Formula & Space group & System & Functional & Result & experiment \\
\hline
Hf₃Ag₂In₃ & Immm, #71 & - & DFT (r2SCAN) & resistivity times mean free path along worst axis 34.5 ×10⁻¹⁶ Ω m² & - \\
rhombohedral bismuth(III) telluride & - & under uniaxial strain of -2.4% in the [1-100] direction & r²SCAN+D4 & volume 35.0 Å³ per atom & unstrained Bi2Te3 (R-3m): volume = 33.87 Å³/atom (diffraction) \\
kermesite (antimony oxysulfide) & - & sulfur on the antimony site (S_Sb), site multiplicity 2, Wyckoff letter i, coordinates 0.01, 0.16, 0.13 & hybrid DFT (HSE06) & transition level above valence band (+1/-1) 1.68 eV; transition level below conduction band (+1/-1) 0.28 eV & - \\
Ra₂LaMoO₆ & C2/m, #12 & - & hybrid DFT (HSE06) & calculated band gap 1.24 eV & - \\
VSbS₄ & C2/m, #12 & - & r²SCAN+rVV10 & net moment 0.00 μB per atom & - \\
Pt₃Ag & R-3m, #166 & - & DFT (r2SCAN) & reflectance (450 nm) 63 %; reflectance (550 nm) 68 %; reflectance (633 nm) 72 %; reflectance (650 nm) 72 % & - \\
Sc₂Ni₂Rh₄C & I4/mmm, #139 & - & DFT (r2SCAN) & interband ε2 (0.5 eV) 39; interband ε2 (0.75 eV) 26; interband ε2 (1 eV) 20; interband ε2 (1.25 eV) 29; interband ε2 (1.5 eV) 32; interband ε2 (2 eV) 28 & - \\
Ba2MgAg6Ga & R-3m & - & DFT (r2SCAN) & width of hyperbolic range 0.00 eV; mean interband ε2 from 800 to 2500 nm 40 & - \\